First-principles data

Within DFT (r2SCAN), Ta3IrRu3Al (I4mm) is found to have a density of states within about 0.4 eV of the Fermi energy of 0.497 states/eV per atom. C22H27CoO6Ti (P1) was studied in r²SCAN+rVV10, where its number of 2p electrons per carbon atom in filled states equals 2.8, its barycentre of the filled part of the C 2p band referenced to the valence band edge E$_{v}$ equals -5.09 eV, its number of 2p electrons per oxygen atom in filled states equals 4.5 and its barycentre of the filled part of the O 2p band referenced to the valence band edge E$_{v}$ equals -5.53 eV. 3R-molybdenum sulfide selenide (R3m, rhombohedral) was studied in GW (G0W0 from r²SCAN), where its calculated band-gap energy equals 1.27 eV. When MoSeS (P3m1) is measured, the optical gap is 1.68 eV (film, 1 layer, photoluminescence). rhombohedral Gd$_{2}$O$_{3}$ (gadolinia) (R$\bar{3}$c, rhombohedral) was studied in hybrid DFT (HSE06), where its calculated band-gap energy equals 5.55 eV. When Gd2O3 (cubic, Ia-3) is measured, the band gap is 5.4 eV. trigonal PuKF$_{6}$ (P$\bar{3}$1c, trigonal) was studied in r²SCAN+U, where its mean atoms-in-molecules (AIM) basin volume for K equals 20.0 Å³, its mean atoms-in-molecules (AIM) basin volume for Pu equals 14.7 Å³ and its mean atoms-in-molecules (AIM) basin volume for F equals 17.9 Å³. Within r²SCAN with HSE06 band edges, Li incorporated on the Mg sublattice ($\mathrm{Li_{Mg}}$) in orthorhombic Nb$_{2}$Mg$_{3}$O$_{8}$ (Cmce, orthorhombic) (8e (0.25, 0.13, 0.25), under optimal growth conditions for forming this defect) (remark: further charges may be stable) is found to have a formation energy at the VBM for charge state +1 of 2.27 eV, a formation energy at the VBM for charge state 0 of 2.12 eV and a formation energy at the VBM for charge state -1 of 3.30 eV. Within r²SCAN+rVV10, cubic HfAg$_{3}$S$_{4}$ (P$\bar{4}$3m, cubic) is found to have an unscreened Drude plasma energy of 1.94 eV, a lowest plasmon frequency of 0.87 eV, a photon-energy span of the clear window above the plasmon of 0.38 eV, a solar absorptance α$_{s}$ (opaque) of 81 %, a fraction of daylight transmitted by a 10-nm-thick film of 93 % and a mean ε2 over 800–2500 nm (interband only, no Drude term) of 1.1. Within G0W0 from r²SCAN, with the vacuum from r²SCAN, the (010) surface of GaAlN2 (Pmc21) is found to have a surface G0W0 ionization potential of 7.39 eV and a surface EA (G0W0) of 2.53 eV. tetragonal AlAgGeS$_{4}$ (I$\bar{4}$, tetragonal) (+2% [001] uniaxial strain, lateral dimensions fixed) was studied in hybrid DFT (HSE06), where its calculated band-gap energy equals 3.26 eV. Within DFT (r2SCAN), triclinic VTa$_{4}$Ti$_{2}$ (P$\bar{1}$, triclinic) is found to have a ΔE$_{f}$ of 0.05 eV atom⁻¹. triclinic PtRh$_{3}$W (P$\bar{1}$, triclinic) was studied in DFT (r2SCAN), where its average volume per atom equals 14.4 Å³ per atom. cubic Bi$_{4}$Au$_{3}$Pr$_{3}$ (I$\bar{4}$3d, cubic) was studied in DFT (r2SCAN), where its average volume per atom equals 27.4 Å³ per atom.